First-principles data

We ran LAK on orthorhombic perovskite samarium scandium oxide and found that its ΔE_f is -3.81 eV atom⁻¹.
When YRu [P63/mmc] is calculated with r2SCAN meta-GGA, the ΔE_f is -0.28 eV atom⁻¹.
When Fe2O(NO3)4 [C2/c] is calculated with r²SCAN+U+rVV10, the ΔE_f is -0.61 eV atom⁻¹.
When intermetallic Co₃Pt₁₂Zn [P4/mmm, #123] is calculated with r2SCAN meta-GGA, the ΔE_f is -0.19 eV atom⁻¹.
We ran DFT (PBEsol) on CrWMo2C2N2 [P-3m1] and found that its ΔE_f is -0.38 eV atom⁻¹.
When NbSe₂H [R3m, #160] is calculated with RPA@r²SCAN, the ΔE_f is -0.82 eV atom⁻¹.
We ran r²SCAN+D3(BJ) on Mo2SSe3 [Pmm2] and found that its ΔE_f is -0.82 eV atom⁻¹.
When cesium manganese iron arsenide (Cs₂MnFe₃As₄) [C222, #21] is calculated with r2SCAN meta-GGA, the ΔE_f is -0.46 eV atom⁻¹.
When intermetallic TaRu₃ [Pm3̄m, #221] is calculated with HSE06 hybrid DFT, the ΔE_f is -0.26 eV atom⁻¹.
We ran vdW-DF2 on intermetallic Fe₂Co [Cmmm, #65] and found that its ΔE_f is -0.05 eV atom⁻¹.
We ran r2SCAN meta-GGA on intermetallic MgAg₃Sn [Cmcm, #63] and found that its ΔE_f is -0.02 eV atom⁻¹.
We ran HSE06 hybrid DFT on intermetallic Rh₂PtTi₂Al₂ [P2₁/m, #11] (2/2 superlattice) and found that its ΔE_f is -1.01 eV atom⁻¹.
We ran TM on intermetallic Ag₄Cu₃ [C2/m, #12] (remark: doubtful: it includes the strain energy of another functional's geometry) and found that its ΔE_f is 0.08 eV atom⁻¹.
In the lab, WO3 (P21/c) shows a formation enthalpy of -842.9 kJ/mol. We ran AM05 on h-tungstia [P6₃/mcm, #193] (remark: doubtful: it includes the strain energy of another functional's geometry) and found that its ΔE_f is -2.16 eV atom⁻¹.
We ran r²SCAN+SOC on Ca3Li2Zn2P4 [P-3m1] and found that its ΔE_f is -1.01 eV atom⁻¹.
Measurements on CsC8 (phase not stated) find a formation enthalpy of -20.2 kcal/mol (298 K). When caesium graphite [P6/mmm, #191] is calculated with r2SCAN meta-GGA, the ΔE_f is -0.18 eV atom⁻¹.
We ran r2SCAN meta-GGA on YPd4Ga2 [P42/mnm] and found that its ΔE_f is -0.78 eV atom⁻¹.
When AgGaSiTe₄ [I4̄, #82] is calculated with r²SCAN+rVV10, the ΔE_f is -0.21 eV atom⁻¹.
When niobium vanadium boride (NbV₄B₆) [Cmmm, #65] is calculated with r2SCAN meta-GGA, the ΔE_f is -0.87 eV atom⁻¹.
When HoMgIn [P-62m] is calculated with r2SCAN meta-GGA, the ΔE_f is -0.50 eV atom⁻¹.
When intermetallic LaNiIr₂Al₄ [R3̄m, #166] is calculated with r2SCAN meta-GGA, the ΔE_f is -0.83 eV atom⁻¹.
We ran optB88-vdW on intermetallic Sc₃CoAl₃Ga₂ [P6̄2m, #189] and found that its ΔE_f is -0.68 eV atom⁻¹.
When intermetallic HfNb₂Mo₂ [Cmcm, #63] is calculated with r2SCAN meta-GGA, the ΔE_f is -0.05 eV atom⁻¹.
When cesium potassium sodium fluoride (CsKNaF₃) [P2₁/m, #11] is calculated with r2SCAN meta-GGA, the ΔE_f is -2.88 eV atom⁻¹.